Sr2Zr3O8 (space group C2/m), La on Sr's site, in the growth that favours it most by r²SCAN with HSE06 band edges (remark: further charges may be stable) => formation energy with Fermi level in mid gap -1.90 eV
Pd2IrSc8 (space group No. 12) by r2SCAN => mean interband ε2 from 800 to 2500 nm 31
YLa2Ge2 (space group No. 127) by r2SCAN => mean Bader basin volume (La) 24.5 Å³, mean Bader basin volume (Y) 24.0 Å³, mean Bader basin volume (Ge) 33.7 Å³
Ga2SeS2 (space group No. 44) by r2SCAN => highest phonon frequency 380 cm-1, highest longitudinal phonon frequency at gamma 380 cm-1, mean phonon frequency 206 cm-1, Debye temperature of the mean phonon frequency 395 K, widest phonon gap 38 cm-1, zero point energy 38.2 meV/atom
Al2GaInO6 (space group No. 15) by PBEsol, with HSE06's band energies (remark: not converged) => momentum relaxation time of holes 4 fs, weighted hole mobility, the mobility times the density-of-states mass to the power 3/2 17 cm²/(V s), ambipolar mobility 5.9 cm²/(V s)
rock-salt UO by vdW-DF3-opt2 => volume 14.1 Å³/atom [observed: volume = 14.89 Å³/atom (diffraction)]
Hf2BiSb (space group P4mm) by r2SCAN => mean Bader charge (Hf) 1.14 e, mean Bader charge (Bi) -1.03 e, mean Bader charge (Sb) -1.25 e
amorphous Sn79Si21 oxide by r²SCAN+rVV10 (remark: a learned potential made the glass; this method failed its lab check; its conductivities tend to be low) => Allen-Feldman thermal conductivity (600 K) 0.771 W/(m K)
Co2Te2BrCl (space group No. 25) by r²SCAN+rVV10 => sizes of spin moments (with spin-orbit coupling, Co) 0.52 μB
Zn6PdBa (space group No. 123) by r2SCAN => resistivity times mean free path along worst axis 22.0 ×10⁻¹⁶ Ω m²
Bi2Ge2O7 (space group No. 227) by HSE06 => magnetic moment 0.00 μB/atom
BiSr4I5 (space group No. 12), C_{Bi} center by r²SCAN+rVV10 with HSE06 band edges (remark: further charges may be stable) => zero phonon line (electron capture at charge 0) 1.19 eV, relaxation energy (electron capture at charge 0) 0.41 eV, mean phonon energy (electron capture at charge 0) 14 meV, lower bound on the Huang Rhys factor (electron capture at charge 0) 28.7, classical barrier to nonradiative capture (electron capture at charge 0) 0.38 eV, emission peak if radiative (electron capture at charge 0) 0.78 eV